DFT results

formula, space group, system, measured, theory, atomic volume [A^3/atom]
orthorhombic BiCuSBr2, Cmcm, -, -, optB86b-vdW, 23.6
antifluorite lithia, -, under 5 GPa pressure, Li2O (Fm-3m) at ambient pressure: volume = 8.23 Å³/atom (diffraction), PBEsol, 7.6
hexagonal Th3GeC2, P6_3/mmc, -, -, PBEsol, 21.5
trigonal lanthanum sesquiselenide (La2Se3), P-3m1, -, -, LDA, 28.1
tetragonal Zr2Mo2CN, I-4m2, -, -, r2SCAN, 14.4
cubic RuCu2Al, Fm-3m, -, -, WC, 12.7
trigonal CaPbTeO6, P312, -, -, r2SCAN, 14.0
Ge4N4OS, Cm, +2% uniaxial strain along [010], -, SevenNet-0 (machine-learned potential), 15.2